Computed values

Within r2SCAN+U, with Eu²⁺ and U = 5 eV, EuSbO₂I (Cmcm, orthorhombic) is found to have a position of the lowest unoccupied 4f level (r2SCAN+U) of 11.2 eV and an energy position of the topmost occupied 4f state from r²SCAN+U of 0.6 eV.

Gd₂SbO₄Br (P4/mmm, tetragonal) was studied in r2SCAN+rVV10, where its mass density equals 6.87 g/cm3, its energy above the convex hull of competing phases equals 375 meV/atom and its atomization energy per atom equals 5.55 eV atom⁻¹.

Within r2SCAN+rVV10, thallium bismuth telluride (C2/m, monoclinic) is found to have a calculated minimum direct energy gap of 0.75 eV.

V₂CsF₆ (Imma, orthorhombic) was studied in r2SCAN+rVV10, where its site magnetic moment (max.) equals 1.93 Bohr magnetons, its μ_0M_s equals 0.41 T and its Fermi-level spin polarization magnitude equals 100 %.

ReScB₄ (P6/mmm, hexagonal) was studied in r²SCAN, where its mass density equals 8.36 g/cm3, its atomization energy per atom equals 6.50 eV atom⁻¹ and its D(EF) equals 0.41 per eV per atom.

Co₂CdBaO₅ (P4/mmm, tetragonal) was studied in r2SCAN+U+rVV10, where its mass density equals 6.78 g/cm3 and its D(EF) equals 0.359 per eV per atom.

NiCoB (Fmmm, orthorhombic) was studied in PBEsol, where its density of states within about 0.2 eV of the Fermi energy equals 0.799 states/eV per atom, its spin polarisation near the Fermi level equals -16.05 % and its largest local spin magnetic moment μ_spin equals 0.573 Bohr magnetons.

BP, doped with 10^20.37 cm⁻³ Be, grown at 1100 °C with anion share 1 was studied in VASP (PBEsol), where its log10 of the p-type carrier density in 1/cm³ equals 20.37, its acceptor level measured from the valence-band edge equals 0.0710 eV, its log10 of the solubility limit in cm⁻³ equals 18.76 and its thermodynamic supersaturation equals 0.777 eV.

Ta2Te (P4/nmm) was studied in r2SCAN+D4, where its current spin polarization P (majority minus minority) equals 0.0 %, its vF (rms) equals 2.20 10⁵ m/s, its minimum plasma energy ħω_p over all directions equals 1.52 eV, its maximum plasma frequency over all directions equals 2.58 eV, its resistivity–MFP product equals 24.6 10⁻¹⁶ Ω m² and its product of bulk resistivity and mean free path along the most favourable axis equals 20.4 10⁻¹⁶ Ω m².

Within r2SCAN, from the Fermi surface, Fe2VSi (Fm-3m) is found to have an average plasma frequency of 3.80 eV.

cesium dibromochloride (P4/mmm, tetragonal) was studied in HSE06, where its calculated minimum direct energy gap equals 2.95 eV.

Within PBE+D3, 2H-tin disulfide (-2% (0001) biaxial strain) is found to have a calculated electronic band gap of 1.28 eV. Experiment gives unstrained SnS2 (P-3m1) a band gap of 2.28 eV (single crystal, XPS and inverse photoemission).

SiSn (P6₃mc, hexagonal) (+2.25% (0001) biaxial strain) was studied in LDA, where its cell volume per atom equals 26.8 Å³ per atom.

Within HSEsol, Cs3Sb2I6Cl3 (P-3m1) is found to have a calculated minimum direct energy gap of 2.03 eV, a bandgap calculated with spin–orbit coupling (SOC) of 1.89 eV, a mass density of 4.46 g/cm3 and an energy above the convex hull of competing phases of 15 meV/atom.

Within PBEsol, quasi-harmonic to first order, Ba₃K₆P₄ (R3m, rhombohedral) is found to have a PBEsol coefficient of linear thermal expansion (CLTE) at 300 K, averaged over the three axes of 27.3 ppm/K, a PBEsol Grüneisen parameter γ at 300 K of 1.46 and a thermal pressure coefficient αK_T at 300 K (PBEsol) of 1.83 MPa/K.

Within an optimally tuned hybrid with spin-orbit coupling, zinc perrhenate (P3̄m1, trigonal) is found to have a calculated electronic band gap of 6.84 eV.

Within PBEsol, MoTiN (P3m1, trigonal) is found to have a lowest optical phonon frequency at Γ (imaginary shown as negative) of 200.1 cm⁻¹, a ρph(300 K) in the ab plane of 16.89 μΩ-cm, a phonon-limited resistivity along the c axis at 300 K of 14.30 μΩ-cm, an electron-phonon coupling strength λ of 0.365 and an electron mean free path at 300 K of 7.532 nm.

Al₂PAs (P4̄m2, tetragonal) (-1% (001) biaxial strain) was studied in PET-MAD-S 1.6 (machine-learned potential), where its E(ε) − E(0) equals 1.585 meV/atom and its average in-plane normal stress (+ tensile, − compressive) equals -1.183 GPa.

Within mBJ, LiF (Fm-3m) (+1% biaxial strain in the (111) plane) is found to have a calculated min. direct gap of 12.53 eV. Measurements on unstrained LiF (Fm-3m) find a band gap of 13.7 eV (single crystal, optical absorption).

Au₄Tl₃Te₃ (P1̄, triclinic) was studied in r2SCAN+rVV10, where its mass density equals 10.38 g/cm3, its energy above the convex hull of competing phases equals 19 meV/atom, its atomization energy per atom equals 3.15 eV atom⁻¹ and its D(EF) equals 0.20 per eV per atom.

Within r²SCAN, Ni₅Mn₄Sb₄ (P4̄3m, cubic) is found to have a calculated electronic band gap of 0.00 eV.

Within r²SCAN, MgPt2Zn (I4/mmm) is found to have an elastic shear modulus of 68 GPa and a modulus of elasticity of 179 GPa.

Within r²SCAN, MnFe4Co5 (P4/m) is found to have an ε_misfit for the best simple lattice match to MgAl₂O₄(001) without symmetry breaking of 10.2 %.

Within phonons alone in PBEsol, at 300 K, Zr₃CN₂ (I4/mmm, tetragonal) is found to have a 300 K mean free path of conduction electrons of 8.6 nm.

Within PBEsol, Ti₂Zr (P6/mmm, hexagonal) is found to have a density of states within about 0.2 eV of the Fermi energy of 1.087 states/eV per atom and a Fermi velocity averaged over the Fermi surface of 2.537 10⁵ m/s.

Within VASP (PBEsol with hybrid band edges), germanium–silicon containing 50% silicon and 10^17.1 boron atoms/cm³, grown at 900 °C in a hydrogen ambient of 10^−4 bar is found to have a log10 of the p-type carrier density in 1/cm³ of 17.08, an acceptor level measured from the valence-band edge of 0.0172 eV and a thermodynamic supersaturation of -0.638 eV.

ReGa₂O₆ (P4₂/mnm, tetragonal) was studied in r²SCAN, where its site magnetic moment (max.) equals 0.43 Bohr magnetons, its μ_0M_s equals 0.00 T and its lowest energy among non-FM spin configurations, referenced to FM equals -40 meV per magnetic atom.

UHgSe (I4/mmm, tetragonal) was studied in PBE, where its formation enthalpy equals -0.57 eV atom⁻¹.

Within r2SCAN+rVV10, NbI₂Cl₃ (Pmmn, orthorhombic) is found to have a cell volume per atom of 36.4 Å³ per atom.

Within PBE0, zircon (ZrSiO₄) is found to have a formation enthalpy of -3.30 eV atom⁻¹. In the lab, ZrSiO4 (I41/amd) shows a formation enthalpy of -2033.4 kJ/mol, or -3.5125 eV/atom (zircon).

Within r2SCAN+rVV10, TlCoS2 (R-3m) is found to have a cell volume per atom of 18.4 Å³ per atom.

Within PBE+D3(BJ), a sheet of YSbI6 (R3) (1 layer) is found to have a cleaving energy of 0.20 J m-2.